DFT results

Q: What does r²SCAN give for LiCl in P63mc?
A: The ΔEf is -2.07 eV per atom.
Experiment gives LiCl (Fm-3m) a formation enthalpy of -408.5 kJ/mol (compiled standard enthalpy).

Task: estimate the r2SCAN+rVV10 result for monoclinic BaMgB2O5 in C2.
Answer: ΔEf -2.94 eV per atom